DFT results

crystal, space group, case, functional, result, experiment
Ga2Li3, R-3m, -, GGA-PBEsol, D_calc 3.635 g/cm3; average nearest-neighbor distance 2.638 Å; unit-cell parameter a 4.306 Å; lattice parameter c 13.68 Å; mean bond length between the Ga site and its 14 nearest neighbours 2.840 Å, "a = 4.367, c = 13.896 Å (diffraction)"
HgSe, P6_3/mmc, -, GGA-PBE, D_calc 9.33 g/cm3; decomposition energy ΔEd (compound minus competing phases) 225 meV atom⁻¹; energy of cohesion 1.39 eV/atom; Fermi-level density of states 0.37 per eV per atom, "HgSe (F-43m): cohesive energy = 344 kJ/mol (heats of formation); HgSe (sphalerite, F-43m): density = 8.25 g/cm³"
CsAsS2O8, P1, -, r²SCAN+rVV10, D_calc 3.35 g/cm3; decomposition energy ΔEd (compound minus competing phases) 15 meV atom⁻¹; energy of cohesion 4.28 eV/atom, -
AlLiAs2O7, C2, -, r²SCAN, D_calc 4.13 g/cm3; decomposition energy ΔEd (compound minus competing phases) -12 meV atom⁻¹; energy of cohesion 4.78 eV/atom, "AlLiAs2O7 (monoclinic): density = 4.146 g/cm³ (calculated from lattice parameters, X-ray)"
AlSb, I-43d, -, r²SCAN+rVV10, D_calc 4.38 g/cm3; decomposition energy ΔEd (compound minus competing phases) 188 meV atom⁻¹; energy of cohesion 3.32 eV/atom, "AlSb (F-43m): density = 4.26 g/cm³ (300 K); AlSb (zincblende, F-43m): cohesive energy = 165 kcal/mol"
SnPb2Br6, R-3m, -, vdW-DF-cx, D_calc 5.38 g/cm3; decomposition energy ΔEd (compound minus competing phases) 33 meV atom⁻¹, -
Pt5ZrSc2Pa2, Cmcm, spin-unpolarized, r²SCAN, D_calc 13.27 g/cm3; energy of cohesion 6.65 eV/atom; Fermi-level density of states 0.937 per eV per atom, -
Al8Os3Ru, Immm, -, GGA-PBEsol, D_calc 8.928 g/cm3; average nearest-neighbor distance 2.595 Å; unit-cell parameter a 4.453 Å; b-axis lattice constant 8.327 Å; lattice parameter c 8.905 Å; average distance between Os and its 14 nearest neighbours 2.788 Å, -
NbMnPb2O6, Cm, -, r²SCAN+U+rVV10, D_calc 8.48 g/cm3; decomposition energy ΔEd (compound minus competing phases) 24 meV atom⁻¹, -
MnBeGe, P63/mmc, -, r²SCAN+rVV10, D_calc 5.96 g/cm3; decomposition energy ΔEd (compound minus competing phases) 162 meV atom⁻¹; energy of cohesion 3.82 eV/atom; Fermi-level density of states 0.19 per eV per atom, -
In2PSb, R3m, -, GGA-PBEsol, D_calc 5.319 g/cm3; average nearest-neighbor distance 2.619 Å; unit-cell parameter a 4.378 Å; lattice parameter c 21.57 Å; mean bond length between the Sb site and its 4 nearest neighbours 2.769 Å, -
CoMo4O6(OH)2, C2, -, r²SCAN+U, D_calc 5.57 g/cm3, -